SrGeF (R-3m) by DFT-LDA → volume 19.7 Å³/atom
Y<sub>3</sub>Mg<sub>2</sub>RhIr<sub>2</sub>Zn (Amm2) by r2SCAN meta-GGA → volume 19.9 Å³/atom
La<sub>5</sub>Zn<sub>4</sub> (C2/m) by r2SCAN meta-GGA → volume 28.9 Å³/atom
Na2GeBrCl3 (Amm2) by revTPSS → volume 25.7 Å³/atom
IrSbS (Pca21) by r2SCAN+rVV10 → volume 18.5 Å³/atom; vs lab value: volume 18.23 Å³/atom (diffraction)
Hf3S5Te (P3m1), +2.4% biaxial strain in the (0001) plane by r2SCAN+D3(BJ) → volume 24.3 Å³/atom
CdZrF<sub>6</sub> (P-31c), -0.5% isotropic strain within the (0001) plane by r2SCAN meta-GGA → volume 15.7 Å³/atom
Sr2Pd6Ge (P-3m1) by r2SCAN meta-GGA → volume 19.0 Å³/atom